Ho1 I6 In1 Tl2 (space group No. 146)
functional: r2SCAN+rVV10
m_e*: 1.60 mₑ

Al3 Au1 Ru2 (space group No. 65)
functional: PBEsol
room-temperature resistivity: 5.9 μΩ cm

Ag1 Mg8 Sc2 (space group No. 123)
functional: r²SCAN
unscreened Drude ħω_p: 4.04 eV
minimum unscreened ħω_p over polarizations: 3.74 eV
lowest plasmon excitation energy: 10.81 eV
−Re(ε)/Im(ε) at a wavelength of 633 nm: 0.36
total solar absorptance of an opaque surface: 35 %
T_vis of a 10 nm film: 25 %

aluminum (Al) (space group No. 157), substitutional Pb dopant (PbAl) (site 1 of 4), 1 in 54
functional: HSE06
remark: doubtful
DOS near E_F (about ±0.4 eV): 0.400 states/eV per atom

Al2 Ga1 Pt1 Sr1 (space group No. 107)
functional: r²SCAN
mean Bader basin volume V_Bader of Sr: 18.2 Å^3
mean Bader basin volume V_Bader of Pt: 35.4 Å^3
mean Bader basin volume V_Bader of Ga: 26.7 Å^3
mean Bader basin volume V_Bader of Al: 10.6 Å^3

titania (TiO₂) (space group No. 139)
functional: r²SCAN
energy above the convex hull: 44 meV atom⁻¹
E_coh per atom: 6.74 eV per atom
mass per unit volume: 3.73 g/cm³
measured: TiO2 (phase not stated): cohesive energy = 6.62 eV per atom; TiO2 (rutile, P42/mnm): density = 4.2 g/cm³ (293 K)

Cu1 In4 Mn1 S8 (space group No. 160)
functional: r²SCAN
density of electronic states at ε_F: 0.22 per eV per atom

HoIn (space group Pm-3m)
functional: r²SCAN
mean Bader effective charge Q_B of Ho: 1.27 e
mean Bader effective charge Q_B of In: -1.27 e

Ca1 Mn1 O4 Sn1 (space group No. 62)
functional: r2SCAN+U
bulk modulus B: 96 GPa

Cl2 Lu2 Pb1 (space group No. 166), nanosheet, 3 layers
functional: r2SCAN+rVV10
cleavage energy E_cl: 0.23 J m-2

B1 potassium iodide, on the r2SCAN+rVV10 structure
functional: r2SCAN+rVV10 with independent particles and HSE06's gap
ion-clamped dielectric constant: 2.97
measured: electronic permittivity = 2.69 (NaCl structure, square of refractive index)

a-SiAlTaON (14.1 at.% Si, 11.4 at.% Al, 9 at.% Ta, 60.9 at.% O and 4.6 at.% N)
functional: a learned potential
ρ_mass: 3.876 g/cm³
atomic number density ρ_0: 69.328 atoms/nm³
average cation CN: 4.353

Br4 Cu2 K1 Tl1 (space group No. 23)
functional: r2SCAN+rVV10
V_zz(Cu): -6.92 ×10²¹ V/m²
Cu quadrupolar asymmetry parameter η_Q: 0.06
magnitude of C_Q(Cu): 36.8 MHz
highest ν_NQR(Cu): 18.4 MHz
V_zz(Br): 19.4 ×10²¹ V/m²
Br quadrupolar asymmetry parameter η_Q: 0.38

Al1 Hf1 Zn1 (013) (space group No. 74)
functional: PBEsol
workfunction: 4.12 eV

Co1 Ge1 Mn1 Ni1 (space group No. 216)
functional: r²SCAN
mean Bader basin volume V_Bader of Mn: 10.3 Å^3
mean Bader basin volume V_Bader of Co: 11.7 Å^3
mean Bader basin volume V_Bader of Ni: 12.1 Å^3
mean Bader basin volume V_Bader of Ge: 14.2 Å^3

Ca1 Cs10 Sn12 (space group No. 217)
functional: r²SCAN
single-crystal elastic constant C11: 23.4 GPa
single-crystal elastic constant C12: 11.8 GPa
single-crystal elastic constant C44: 10.5 GPa

Rh5 Y1 (101̄1) (space group No. 191), Rh-terminated, with Rh and Rh beneath
functional: r²SCAN
workfunction: 4.50 eV

Ca2 Rh1 Zn3 (space group No. 194)
functional: r²SCAN
absorption cross section per unit volume of a small sphere in water from 400 to 700 nm: 20 μm²/μm³
absorption cross section per unit volume of a small sphere in water from 700 to 1350 nm: 5.0 μm²/μm³

Ag3WO3F3 (space group R3), holes
functional: HSE06 with spin–orbit coupling
thermopower at 900 K for a doping level of 1e+18 cm⁻³: 806 μV K⁻¹
thermopower at 900 K for a doping level of 1e+19 cm⁻³: 607 μV K⁻¹
thermopower at 900 K for a doping level of 1e+20 cm⁻³: 409 μV K⁻¹
thermopower at 900 K for a doping level of 1e+21 cm⁻³: 210 μV K⁻¹

14H-SiC (space group P3m1)
functional: r²SCAN
single-crystal elastic constant C11: 522 GPa
single-crystal elastic constant C12: 110 GPa
single-crystal elastic constant C13: 51.9 GPa
single-crystal elastic constant C33: 575 GPa
single-crystal elastic constant C44: 175 GPa
single-crystal elastic constant C14: -0.1 GPa

ThNI (space group P4/nmm)
functional: r2SCAN+rVV10
first-neighbor distance r(Th–N): 2.35 angstrom
first-neighbor distance r(Th–I): 3.51 angstrom

As2 B4 P1 Sb1 (space group No. 160)
functional: r2SCANh
computed VBM–CBM gap: 1.17 eV

Al7 Ca2 (space group No. 166)
functional: r²SCAN
remark: metallic, and in good metals electrons carry most of the heat
ratio of bulk to shear moduli (K/G): 1.94
longitudinal sound velocity v_L: 6.65 km/s
v_t: 3.68 km/s
average sound velocity: 4.10 km/s
Debye characteristic temperature: 448 K
κ_L,min: 1.1 W/m-K

Ag1 Al1 La4 (space group No. 11)
functional: r²SCAN
V_zz(Ag): 12.4 ×10²¹ V/m²
Ag quadrupolar asymmetry parameter η_Q: 0.63
V_zz(Al): 0.54 ×10²¹ V/m²
Al quadrupolar asymmetry parameter η_Q: 0.83
magnitude of C_Q(Al): 1.92 MHz
highest ν_NQR(Al): 0.523 MHz

Ag1 Cs1 Hf1 S3 (space group No. 11)
functional: HSE06
computed VBM–CBM gap: 1.81 eV

tetragonal yttrium orthophosphate
functional: evGW0 from r2SCAN
minimum direct band gap (evGW0): 9.64 eV
measured: optical gap = 8.55 eV (powder, 7 K, exciton peak in VUV luminescence excitation spectrum)

Mg2Pt5B (space group I4mm)
functional: r²SCAN
Eliashberg coupling constant λ: 0.21
relative contribution of the three lowest phonon branches to λ: 34 %
critical temperature for superconductivity: 0.00 K
superconducting critical temperature T_c (anisotropic calculation): 0.00 K
electronic specific heat coefficient γ including electron-phonon enhancement: 8.3 mJ/(K² mol of formula units)
Fermi-level density of states g(E_F) summed over spin: 0.36 per eV per atom

AgV2O6 (space group C2/c)
functional: r²SCAN
first-neighbor distance r(V–O): 1.63 angstrom
first-neighbor distance r(Ag–O): 2.09 angstrom

Cu1 Hf1 Rb1 S1 Se2 (space group No. 63), at 300 K
functional: r²SCAN
50% quantile of the κ_L-weighted phonon frequency distribution: 47 1/cm
90% quantile of the κ_L-weighted phonon frequency distribution: 119 1/cm

monoclinic Rb₂KYF₆, CB electrons
functional: HSE06 with spin–orbit coupling
thermopower at 300 K for a doping level of 1e+18 cm⁻³: -413 μV K⁻¹
thermopower at 300 K for a doping level of 1e+19 cm⁻³: -222 μV K⁻¹
thermopower at 300 K for a doping level of 1e+20 cm⁻³: -73 μV K⁻¹

C₁₅H₁₆N₂O₄S (space group No. 2)
functional: HSE06
computed VBM–CBM gap: 4.22 eV

KLiPuO3 (space group P21/m)
functional: r²SCAN
b-axis hole mass m_h,b: 0.78 mₑ
hole effective mass at 2° from [101]: 32 mₑ